Simulation summary

Q: What does r²SCAN+rVV10 give for CrPSeS3 (space group C2/m)?
A: The in-plane electron effective mass is 0.59 m0, the DOS effective mass m_d* of the conduction band is 1.3 m0, the effective density of states in the conduction band at 300 K is 3.7e+19 per cm³, the separation between the lowest conduction band and the next one of the same spin is 0.28 eV, the effective mass of holes is 3.5 m0 and the intralayer hole effective mass is 2.7 m0.

Q: What does PBEsol+D3(BJ) give for ordered Cd0.5Zn0.5S0.5Se0.5(1 1 0) surface (space group Pmn2_1) (14.0 Å film)?
A: The surface ionization potential (IP) is 5.82 eV.

Q: What does r²SCAN+rVV10 give for La6FeAs2 (space group P-62m)?
A: The bulk modulus K is 49 GPa.

Q: What does r²SCAN with HSE06 band edges give for Mn at the Mg position in double perovskite strontium magnesium molybdenum oxide (space group I4/m) (in the growth that favours it most)?
A: The ΔE_f(q = +5) with the Fermi energy at the VBM is -8.08 eV, the ΔE_f(q = +4) with the Fermi energy at the VBM is -7.60 eV, the ΔE_f(q = +3) with the Fermi energy at the VBM is -6.82 eV, the ΔE_f(q = +2) with the Fermi energy at the VBM is -5.94 eV, the ΔE_f(q = +1) with the Fermi energy at the VBM is -3.02 eV and the ΔE_f(q = 0) with the Fermi energy at the VBM is -0.03 eV.

Task: estimate the r2SCAN result for La2Ni4AgSi3 (space group P-4m2).
Answer: R(450 nm) 44 %, R(550 nm) 52 %, R(633 nm) 52 % and R(650 nm) 51 %

Task: estimate the PBEsol result for CdZn3Hg2S5Se (space group Cm).
Answer: V/N 22.5 Å³ per atom

Task: estimate the r2SCAN result for Ca2GeB2O7 (space group P-42_1m) (at 300 K).
Answer: median heat-carrier MFP 47 nm, thermal-conductivity-weighted median phonon group velocity 4.4 km/s and median lifetime of heat-carrying phonons 11 ps

Task: estimate the r²SCAN+rVV10 with HSE06 band edges result for the LaPd3 (110)/Sr3P2O8 (01-12) interface, lattice match 2 (remark: this method failed a lab check: a barrier's change between two metals on one substrate).
Answer: n-type Schottky barrier height 2.91 eV and p-type Schottky barrier height 4.62 eV

Q: What does r2SCAN give for AgAu4 (space group C2/m)?
A: The absorptive part ε_2 of the interband dielectric function averaged from 800 to 2500 nm is 13.

Task: estimate the r²SCAN+U result for YCo3O6 (space group C2/m) (at 600 K).
Answer: median heat-carrier speed in the least thermally conductive direction 2.7 km/s and median relaxation time of heat-carrying phonons along the lowest-κ direction 7.8 ps

Task: estimate the r²SCAN+rVV10 with HSE06 band edges result for Pb on Bi's site in Bi3B5O12 (space group Pnma) (site 4c at 0.04 0.25 0.19) (remark: further charges may be stable).
Answer: ZPL energy for electron capture by the 0 charge state 3.80 eV, lattice relaxation energy for electron capture by the 0 charge state 1.39 eV, average phonon energy for electron capture in charge state 0 73 meV, lower bound on the Huang–Rhys factor S for electron capture in charge state 0 19.0, classical activation energy for non-radiative electron capture by a centre of charge 0 1.05 eV and emission peak energy for radiative electron capture in charge state 0 2.41 eV

Q: What does r²SCAN+U give for CsMn(CO3)2 (space group P-1)?
A: The number of electrons in occupied 2p states per O atom is 4.8 and the DOS-weighted average of E − E_VBM over occupied O 2p states is -3.67 eV.

Task: estimate the r²SCAN+rVV10 result for MgTe (11-20)/ZrS3 (001).
Answer: separation work 0.19 J m⁻², shortest nearest-neighbour distance across the interface 3.61 Å and interface dipole 0.16 eV

Q: What does r²SCAN+rVV10 give for K2CeSnSe4 (space group P2/m)?
A: The V/N is 29.9 Å³ per atom.

Task: estimate the r2SCAN result for Y2NiIr3Ga4 (space group P-4m2).
Answer: stiffness matrix element C11 178 GPa, stiffness matrix element C12 117 GPa, stiffness matrix element C13 138 GPa, stiffness matrix element C33 202 GPa, stiffness matrix element C44 39.2 GPa and stiffness matrix element C66 46.5 GPa

Q: What does r2SCAN give for Sn6STe5 (space group P-3m1) (at 4 GPa)?
A: The unit cell dimension a is 4.329 Å, the c is 21.19 Å, the crystal density is 6.673 g/cm³, the mean NN distance is 3.045 Å, the min. Te–1NN distance is 3.096 Å and the d_max from Te to its first coordination shell is 3.100 Å.

As measured, La(OH)3 (P63/m) has a density of 4.45 g/cm³ (hexagonal).
Task: estimate the r2SCAN result for hexagonal lanthanum(III) hydroxide.
Answer: shear modulus μ 20.0 GPa, E 54.3 GPa, transverse contraction ratio 0.36, crystal density 4.42 g/cm³, bulk modulus under hydrostatic loading 61.5 GPa and universal anisotropy 1.4

Q: What does vdW-DF-cx give for the (11-20) surface of NiCuF6 (space group R-3) (9.7 Å film)?
A: The total magnetic moment per atom is 0.20 μB per atom.

Task: estimate the rev-vdW-DF2 result for BiTeCl (space group P63mc).
Answer: lowest zone-center optical phonon frequency (negative if imaginary) 20.25 1/cm, average κ_L at 300 K 2.376 W/m·K, lattice thermal conductivity κ_⊥ (normal to c) at 300 K 3.194 W/m·K, κ_L along the c axis at 300 K 0.741 W/m·K and average lattice thermal conductivity of the isotopically pure crystal at 300 K 2.388 W/m·K

Task: estimate the HSE06 result for Co2IO6 (space group P2/m).
Answer: largest sphere-integrated Co moment magnitude 3.04 μB and largest sphere-integrated O moment magnitude 0.11 μB

Q: What does r2SCAN give for LaIrGa (space group P-62m)?
A: The plasma frequency is 2.86 eV, the root mean square (RMS) electron velocity on the Fermi surface is 2.68 ×10⁵ m/s, the ρλ is 19.0 ×10⁻¹⁶ Ω m², the lowest plasma frequency ω_p is 2.74 eV, the highest plasma frequency ω_p in any direction is 3.07 eV and the electrical resistivity times electron mean free path (ρ·λ) for transport along the best axis is 15.3 ×10⁻¹⁶ Ω m².

Q: What does r2SCAN give for ScTiRh6 (space group P4/mmm)?
A: The λ_dip (reflectance) is 440 nm and the dip reflectance is 56 %.

Experiment gives ZnCO3 (R-3c) a bulk modulus of 124 GPa (compression equation of state).
Q: What does r²SCANh, Reuss's bound, as under hydrostatic pressure give for smithsonite (zinc(II) carbonate)?
A: The bulk modulus K is 133 GPa.

Q: What does r2SCAN give for Y2CuSi2 (space group C2/m)?
A: The normalized volume derivative of the magnetic moment, (V/M)(dM/dV) is 0.19 and the bulk modulus under hydrostatic loading is 97.1 GPa.

Task: estimate the DD-RSH-CAM result for Al at the Hf position in ordered Hf0.25Ti0.75O2 (space group P-1).
Answer: transition level (-/+) above E_v 1.91 eV and transition level (-/+) below E_c 2.96 eV

Q: What does r²SCAN+rVV10 give for Ge3As6S (space group P4/mmm)?
A: The total magnetic moment per atom is 0.00 μB per atom.

Task: estimate the r2SCAN result for Fe3Pd2Pt (space group Cmmm).
Answer: number of electrons in occupied 3d states per Fe atom 6.5, centroid of the occupied Fe 3d PDOS (E_F = 0) -3.24 eV, number of electrons in occupied 4d states per Pd atom 9.3, centroid of the occupied Pd 4d PDOS (E_F = 0) -3.53 eV, number of electrons in occupied 5d states per Pt atom 9.1 and centroid of the occupied Pt 5d PDOS (E_F = 0) -3.72 eV

Task: estimate the at 0 K, r²SCAN+rVV10 result for Sr14Sn3As12 (space group R3).
Answer: maximum r_ij^S 2.57 pm/V, max. n³r^S 75.1 pm/V and clamped n³r/ε in the optimal direction (ε parallel to the applied field) 3.84 pm/V

Task: estimate the r2SCAN result for Pd5TlTe (space group P4/mmm).
Answer: L* 83, a* value 1, b* value 5 and CIELAB chroma 5

Q: What does rev-vdW-DF2 give for Rh2AgZn3(0 1 0) surface (space group Cmmm) (6.3 Å film)?
A: The near-Fermi-level density of states (DOS, window half-width ≈ 0.2 eV) is 0.351 states/eV per atom.

Task: estimate the r2SCAN result for ordered SrIr2Sn0.5Ge1.5 (space group P-4m2).
Answer: unscreened Drude ħω_p 3.63 eV, smallest principal Drude plasma energy ħω_p 1.90 eV, lowest plasmon excitation energy 14.80 eV, −ε′/ε″ (633 nm) 0.28, solar energy absorption of an opaque layer 42 % and fraction of daylight transmitted by a 10-nm-thick film 30 %

Task: estimate the AM05 result for TaCuGe (space group P6_3/mmc) (remark: doubtful: it includes the strain energy of another functional's geometry).
Answer: E_form -0.07 eV/atom